crystal, symmetry, system, method, remark, result, lab value
ScAlN2, I41/amd, -3% biaxial strain in the (110) plane, r²SCAN, -, min. optical phonon freq. at Γ (imag. as negative) 72.41 1/cm, -
intermetallic Zr2Nb, P4/nmm, -, r²SCAN, -, density of states at the Fermi level 1.40 per eV per atom, -
magnesium rhodium silicide (MgRh6Si4), P-6m2, -, PBEsol+DMFT, -, largest screened d-shell local moment in the paramagnetic phase 0.057 Bohr magnetons; largest unscreened (instantaneous) d-shell local moment 1.158 Bohr magnetons, -
AsSeCl, C2/m, "sheet, 3 layers", r2SCAN+D3(BJ), -, cleavage energy E_cl 0.28 J m⁻², -
PtSn4-type IrSn4, -, -, r²SCAN, -, average volume per atom 23.2 Å³/atom, IrSn4 (I41/acd): volume 22.66 Å³/atom (diffraction)
SrPdCu2Ga4, R-3m, -, r²SCAN, -, ρ × λ (worst axis) 83.9 ×10⁻¹⁶ Ω m², -
Cu3Al, P4/mmm, "(100) surface, ending in CuAl over 2 Cu", r²SCAN, -, vacuum work function 4.53 eV, -
InBNP, Pmc2_1, -, GGA-PBEsol, -, min. optical phonon freq. at Γ (imag. as negative) 71.48 1/cm, -
intermetallic Mg10AuBi4, I4/m, -, r2SCAN+rVV10, "metallic, and in good metals electrons carry most of the heat", bulk modulus divided by modulus of rigidity 6.04; longitudinal acoustic velocity 3.05 km/s; S-wave velocity V_S 1.12 km/s; Debye sound velocity v_D 1.27 km/s; Debye temperature T_D 127 K; glass limit of κ_lat 0.33 W/m-K, -
GeN2I2, C2/m, -, r²SCAN, -, band gap E_g neglecting spin-orbit coupling (r2SCAN) 2.43 eV, -
calcium aluminum silicide (Ca3Al2Si2), C2/m, "Zn on the Al site (Zn_Al), sublattice concentration 1/10", r²SCAN, -, lattice constant a 6.098 Å; lattice parameter b 18.43 Å; lattice parameter c 4.090 Å; ⟨d⟩ from the doped site to its 3 NNs 2.455 Å; per-atom volume change ΔV/V_0 -0.431 %, -
CuTi2Se4, Fd-3m, -, r²SCAN, -, calculated band-gap energy 0.00 eV, -
intermetallic CoAl3, Cmcm, "neutral Al-on-Co antisite defect (Al_Co), 24 atoms/cell", HISS, -, density of states N(E) averaged over approximately E_F ± 0.4 eV 0.232 states/eV per atom, -
Sr2ScO3F, P4/nmm, -, "r2SCAN+U ΔSCF, scaled to measurement", -, predicted lowest Ce³⁺ 4f → 5d excitation energy 3.56 eV, -
intermetallic Ti2Pt4Zn3, C2/m, -, r²SCAN, -, R(450 nm) 51 %; R(550 nm) 55 %; R(633 nm) 54 %; R(650 nm) 55 %, -
scandium titanium molybdenum oxide (Sc17TiMo3O36), P1, -, r²SCAN, -, theoretical density 4.35 g/cm^3; energy relative to the most stable decomposition products 14 meV per atom; cohesive energy 6.85 eV atom⁻¹, -
intermetallic Hf8Pd3In, P4/mmm, -, r²SCAN, -, density of states at the Fermi level with spin-orbit coupling 0.62 per eV per atom, -
Li4SO3H4, Pm, -, HSE06, -, average volume per atom 9.6 Å³/atom, -
lanthanum iron iridium silicide (La4Fe3IrSi4), P-4m2, -, r²SCAN, -, average QTAIM charge of La 1.22 e; average QTAIM charge of Fe -0.15 e; average QTAIM charge of Ir -1.96 e; average QTAIM charge of Si -0.62 e, -
Ca2Pd6As2P3, I4/mmm, -, r²SCAN, -, "Drude plasma energy ħΩ_p 4.34 eV; rms band velocity at the Fermi level 5.61 ×10⁵ m/s; product of electrical resistivity ρ and carrier mean free path λ 15.0 ×10⁻¹⁶ Ω m²; plasma frequency along the direction where it is lowest 3.75 eV; ω_p,max 4.60 eV; product of resistivity and electron mean free path along the most favourable axis 13.1 ×10⁻¹⁶ Ω m²", -
barium lead germanide (Ba2PbGe), C2, -, r²SCAN, -, density of states N(E) averaged over approximately E_F ± 0.4 eV 0.398 states/eV per atom; ω_max(Γ) of the simulation cell 143.1 1/cm, -
β-silicon triboride, -, "In on the Si site (In_Si), Wyckoff position 8h (0, 0.15, 0.0)", r2SCAN with HSE06 band edges, -, "zero-phonon energy for hole capture at a centre of charge -1 1.49 eV; lattice reorganization energy λ (h⁺ capture, initial q = -1) 0.19 eV; average phonon energy for hole capture in charge state -1 88 meV; HR factor S, lower limit (h⁺ capture, charge state -1) 2.1; crossing-point barrier for nonradiative multiphonon hole capture by the center in charge state -1 2.28 eV; peak emission energy E_em for hole capture at charge -1 (if radiative) 1.30 eV", -
yttrium bismuth oxide (Y3BiO7), Cmcm, -, r²SCAN, -, lattice constant a 7.524 Å; lattice parameter b 10.65 Å; lattice parameter c 7.611 Å, -
cubic Laves phase ScFe2, -, -, r²SCAN, -, ε′(633 nm) -3.7; imaginary part of the relative permittivity at 633 nm 28, -